r²SCAN+rVV10 with HSE06 band edges gives Pa-3 MgTe2(100) on F-43m CuI(110) a VBO (MgTe2 − CuI) of -0.106 eV and a CBO (MgTe2 − CuI) of -0.920 eV. r2SCAN meta-GGA predicts that YRhIr2B2 in Cmmm has an Y 4d contribution to N(E_F) in states per eV per Y atom of 0.23, a Rh 4d contribution to N(E_F) in states per eV per Rh atom of 0.39, an Ir 5d contribution to N(E_F) in states per eV per Ir atom of 0.38 and a B 2p contribution to N(E_F) in states per eV per B atom of 0.15. r2SCAN meta-GGA gives orthorhombic PrBS3 in Pna21, orthorhombic a Kurtz–Perry effective second-harmonic generation coefficient d_KP of 14.8 pm/V, a maximum SHG coefficient d for parallel pump and harmonic polarizations of 22.3 pm/V and a Miller's delta of 0.113 pm/V. r2SCAN meta-GGA predicts that the tetragonal Sr3PbCl8(112) surface in I4/mmm, tetragonal has a surface formation energy of 0.22 J/m². r2SCAN meta-GGA predicts that monoclinic Ca2Fe2CP2 in C2/m, monoclinic has a Ca 3d contribution to N(E_F) in states per eV per Ca atom of 0.12, a Fe 3d contribution to N(E_F) in states per eV per Fe atom of 0.42, a C 2p contribution to N(E_F) in states per eV per C atom of 0.087 and a P 3p contribution to N(E_F) in states per eV per P atom of 0.15. r²SCAN+rVV10 predicts that trigonal SrInP in P3m1, trigonal has a heat of formation of -0.83 eV/atom. a calculation of effective masses (r²SCAN on HSE06's structure, without spin-orbit coupling) predicts that monoclinic ZrTaO4 in C2/m, monoclinic has an energy separation between the CBM and the opposite-spin conduction band edge of 0.00 eV, an energy separation to the next conduction band at the CBM of 0.05 eV, a minimum eigenvalue of the hole effective-mass tensor of 0.81 mₑ and an energy separation between the VBM and the opposite-spin valence band edge of 0.00 eV. r²SCAN with HSE06 band edges gives a N dopant on an O site (N(O)) in triclinic ordered Hf0.25Ti0.75O2 in P-1, triclinic (Wyckoff site 2i, x = 0.04, y = 0.04, z = 0.38) (remark: further charges may be stable) a PL FWHM (300 K, electron capture, initial charge 0) of 0.64 eV. strained cells' stresses (r²SCAN) predicts that rhombohedral MgCdSn2O6 in R3, rhombohedral (temperature: 300, bands: hse06, carriers: electrons, doping: 19) has a longitudinal elastic constant supplied to AMSET of 240 GPa. HSE06 hybrid DFT predicts that a Ga dopant on a Si site (Ga(Si)) in a-Si0.4N0.4O0.2 (site-averaged) (remark: this method missed its lab check in oxides; a learned potential made the glass; only 1 of 6 sites gave a value) has a vertical trap level above the valence band edge for q = -2 → -1 of 3.18 eV and an E_C − E_t, vertical transition -2 → -1 of 1.53 eV. r²SCAN+U gives monoclinic MnNb(PO4)2 in P21/m, monoclinic a Weiss constant θ of -19 K. derived from HSE06, and from the Bethe-Salpeter equation (on r²SCAN's bands, from G0W0's gap), with any spin-orbit correction predicts that aragonite-type NdBO3 has a lowest bright exciton energy (incl. any SOC shift) of 6.84 eV. r2SCAN meta-GGA gives the orthorhombic La2Co3(001) surface in Cmce, orthorhombic (terminated by a half layer of Co, with La beneath) a surface formation energy of 1.00 J/m². r²SCAN+U gives orthorhombic V2O3F in Cmcm, orthorhombic an elastic constant C11 of 450 GPa, an elastic constant C12 of 76.9 GPa, an elastic constant C13 of 98.3 GPa, an elastic constant C22 of 122 GPa, an elastic constant C23 of 144 GPa and an elastic constant C33 of 315 GPa. r²SCAN+U predicts that RbMn(SO4)2 in C2/m has an effective mass of holes in the a direction of 3.3 mₑ and a b-axis hole effective mass of 8.7 mₑ. r2SCAN meta-GGA predicts that orthorhombic PbTbCuSe3 in Pnma, orthorhombic has a principal EFG component V_zz at the Pb site of -6.34 ×10²¹ V/m², an EFG asymmetry (Pb) of 0.18, a principal EFG component V_zz at the Cu site of -1.29 ×10²¹ V/m², an EFG asymmetry (Cu) of 0.17, a magnitude of e²qQ/h at the Cu site of 6.85 MHz and a frequency of the uppermost Cu NQR line of 3.44 MHz. r2SCAN meta-GGA gives tetragonal LaPrCu2O2S2 in P4mm, tetragonal an electron DOS effective mass of 0.86 mₑ, an effective conduction band density of states (300 K) of 2e+19 cm^-3, an energy of the next conduction band above the lowest one of 0.06 eV, a hole mass of 1.3 mₑ, a density of states effective mass of holes of 2.7 mₑ and a N_V (300 K) of 1.1e+20 cm^-3. PET-OMat-S (machine-learned potential) predicts that hexagonal ordered Hg0.5Zn0.5Te in P63mc, hexagonal (remark: without LO-TO splitting) has a highest Γ-point phonon frequency of 176 cm⁻¹. r2SCAN meta-GGA predicts that the (110) surface of SrLaAu3 in Cmcm (7.9 Å film) has a computed energy gap of 0.00 eV. r2SCAN meta-GGA gives rhombohedral Ba2Ca2Mg15 in R-3m, rhombohedral a width of the photon-energy range with hyperbolic dispersion of 0.00 eV and an average interband dielectric loss factor ε″ over the 800–2500 nm band of 52. r²SCAN+rVV10 predicts that a-Al0.57Sr0.43O1.285 (remark: a learned potential made the glass; this method failed its lab check; its conductivities tend to be low) has an AF thermal conductivity at 600 K of 0.865 W/m·K. DFT (PBEsol) predicts that SrCuSF in P4/nmm has a computed E_g (direct) of 1.636 eV. When it is measured, the band gap is 3.1 eV. r²SCAN + spin-orbit coupling gives mobile holes (h⁺) in tetragonal BeSiP2 in I-42d, tetragonal a (PF/τ)_max (300 K) of 18 ×10¹⁰ W/(m K² s), a (PF/τ)_max (600 K) of 50 ×10¹⁰ W/(m K² s) and a (PF/τ)_max (900 K) of 87 ×10¹⁰ W/(m K² s). r2SCAN meta-GGA predicts that monoclinic Cd2BeO3 in P21, monoclinic has a mean atomic volume of 11.2 Å^3/atom. PET-OMAD-S (machine-learned potential) predicts that cubic IrPb2 in Fm-3m, cubic has a VRH Poisson's ratio of 0.401, an isotropic aggregate V_P of 2.924 km/s, a polycrystalline shear wave velocity of 1.190 km/s and a Debye characteristic temperature from elastic data of 139.3 K. r2SCAN meta-GGA predicts that monoclinic ScZrRu in C2/m, monoclinic has a reflectance dip wavelength of 490 nm and a reflectivity at the bottom of the spectral dip of 50 %. r2SCAN meta-GGA predicts that hexagonal Sc2CO in P-6m2, hexagonal has a mean atomic volume of 14.1 Å^3/atom. r2SCAN meta-GGA gives rhombohedral LiN3 in R-3m, rhombohedral a unit-cell edge length a of 3.234 angstrom, a c-axis lattice parameter of 14.30 angstrom, a calculated density of 1.883 g/cm^3, an average nearest-neighbor distance of 1.439 angstrom and a closest atom–atom distance of 1.178 angstrom. Experimentally, LiN3 (C2/m) has a density of 1.83 g/cm³ (298 K). HSE06 hybrid DFT predicts that a Li dopant on a Cd site (Li(Cd)) in rhombohedral ordered CdTe0.75Se0.25 in R3m, rhombohedral (Wyck. 3a, frac. coords. 0 0 0) has a transition level ε(0/−) measured from the VBM of 0.07 eV and a transition level ε(0/−) measured down from the CBM of 1.12 eV. r²SCAN+rVV10 predicts that C9H14N3O10S3Sm in P-1 has a bulk elastic modulus of 24 GPa. r2SCAN meta-GGA predicts that half-Heusler ZrNiSn in F-43m (remark: signs depend on the cell's orientation) has a second-harmonic generation coefficient d14 of -186 pm/V. r²SCAN+D3(BJ) predicts that a sheet of PdTaF6 in C2/m (1 layer) has an energy of cleavage of 0.29 J/m².